Computed values

BiAuNb (space group I4/mmm); DFT-r2SCAN; modulus of rigidity (G): 27.3 GPa; Young's modulus (Y): 74.1 GPa; Poisson's ratio: 0.36; calculated density: 12.6 g/cm³; B: 84.5 GPa; elastic anisotropy index Aᵁ: 3.3
Sr4SbAt5 (space group C2/m); r2SCAN+rVV10; formation enthalpy: -1.61 eV atom⁻¹
Ag2NiMnO4 (space group P2/m); r2SCAN+U (remark: without LO-TO splitting); top zone-centre optical mode: 639 1/cm
OsNaBr5 (space group C2/c); r2SCAN+rVV10; electron DOS effective mass: 9.7 m₀; conduction-band effective DOS at 300 K: 7.6e+20 per cm³; splitting between the lowest CB and the next like-spin CB: 0.00 eV; m_h: 2.7 m₀; m*_DOS,h: 3.7 m₀; effective density of states for holes at T = 300 K: 1.8e+20 per cm³
zirconium dodecaboride (ZrB12) (space group Fm-3m); r2SCAN+rVV10; C33: 452 GPa; C44: 269 GPa; C66: 269 GPa; vs lab value: C44 = 265 GPa (low-temperature measurement)
Ba4Cr2US9 (space group P321); r2SCAN+rVV10; average volume of barium atoms by Bader partitioning: 25.9 Å³; average volume of chromium atoms by Bader partitioning: 9.6 Å³; average volume of uranium atoms by Bader partitioning: 21.4 Å³; average volume of sulfur atoms by Bader partitioning: 27.8 Å³
wurtzite ZnS (space group P63mc); vdW-DF2; C33: 118 GPa; C44: 24.9 GPa; C66: 29.1 GPa; vs lab value: C33 = 140.8 GPa, C44 = 28.6 GPa, C66 = 32.4 GPa
LiNb3O8 (space group P21/c); r2SCAN+D3; formation enthalpy: -2.87 eV atom⁻¹
Si3C (space group P-1), Mg substituting for Si (site 5 of 6), 1 in 24; DFT-r2SCAN; average DOS within approximately ±0.4 eV of the Fermi level: 0.139 states/eV per atom
CaB2S4 (space group Cccm); DFT-HSE06; calculated E_g (direct): 3.30 eV; calculated band gap with SOC: 3.26 eV
In3Au2AgYCa2 (space group Amm2); DFT-r2SCAN; Ag-site V_zz: 4.01 ×10²¹ V/m²; asymmetry parameter of the electric field gradient at Ag: 0.55
Cr2Tl2AsS6 (space group C2/m); DFT-r2SCAN; m_e* (4° from [101]): 1.6 m₀; electron m* (∥ b): 3.0 m₀; m_e* (9° from [10−1]): 4.8 m₀
BaSi6N8 (space group Imm2), S on N's site, site 4c at 0.22 0 0.54, in the growth that favours it most; r2SCAN with HSE06 band edges; formation energy at the VBM for charge state +1: 0.16 eV
ordered Ge0.5Si0.5O2 (space group Cmmm); DFT-HSE06; average volume per atom: 8.5 Å³/atom
NbTaTi2N4 (100) surface (space group I4/mmm), 8.6 Å thick layer; DFT-r2SCAN; average DOS within approximately ±0.2 eV of the Fermi level: 0.466 states/eV per atom
BaCF (space group C2/m); DFT-r2SCAN; formation enthalpy: -2.17 eV atom⁻¹
BaHo2CuO5 (space group Pnma); DFT-r2SCAN; nearest-neighbour bond length d(Cu–O): 1.97 Å; nearest-neighbour bond length d(Ho–O): 2.26 Å; nearest-neighbour bond length d(Ba–O): 2.60 Å
Al2InF9 (space group P321), T/K = 600; DFT-r2SCAN; phononic part of the thermal conductivity: 2.3 W m⁻¹ K⁻¹; isotopically pure lattice thermal conductivity: 2.3 W m⁻¹ K⁻¹; κ_lat (grain size 100 nm): 2.1 W m⁻¹ K⁻¹; phonon thermal diffusivity: 0.72 mm²/s; isochoric heat capacity per unit volume: 3.16 MJ/(m³ K); heat-capacity-weighted relative anharmonic linewidth (% of phonon frequency): 5.6
C2H6KO10P2V2 (space group P-1); r2SCAN+U+rVV10; saturation magnetic polarisation J_s: 0.045 T
C16H22O10Pb2 (space group P-1); r2SCAN + spin-orbit coupling; valence-band spin splitting: 0.00 meV; α (VB spin splitting): 0.00 eV Å; magnitude of the conduction-band spin splitting: 0.00 meV; spin-splitting strength α in the conduction band: 0.00 eV Å
GaVTiN (space group P6_3mc); DFT-r2SCAN; calculated density: 6.16 g/cm³; E_hull (compound itself excluded from the hull): 29 meV per atom; cohesive energy E_c: 5.34 eV atom⁻¹; total DOS at the Fermi energy: 0.33 per eV per atom
C17H9F4N (space group P-1); r2SCAN+rVV10; formation enthalpy: -0.24 eV atom⁻¹
SrAsH (space group P2_1/m); r2SCAN shifted to the HSE06 gap; n_∞: 2.49; high-frequency relative permittivity: 6.21; optical constant n at 589 nm: 2.90; birefringence in the long-wavelength limit: 0.065; birefringence at a wavelength of 589 nm: 0.190; direct absorption onset at α = 1 μm⁻¹: 2.25 eV
glassy SiBiOx (Si:Bi = 61:39); r2SCAN+rVV10 (remark: a learned potential made the glass; this method failed its lab check; its conductivities tend to be low); thermal conductivity (Allen-Feldman, 100 K): 0.267 W m⁻¹ K⁻¹; thermal conductivity (Allen-Feldman, 150 K): 0.346 W m⁻¹ K⁻¹; thermal conductivity (Allen-Feldman, 200 K): 0.402 W m⁻¹ K⁻¹; thermal conductivity (Allen-Feldman, 250 K): 0.445 W m⁻¹ K⁻¹; thermal conductivity (Allen-Feldman, 400 K): 0.524 W m⁻¹ K⁻¹; thermal conductivity (Allen-Feldman, 500 K): 0.554 W m⁻¹ K⁻¹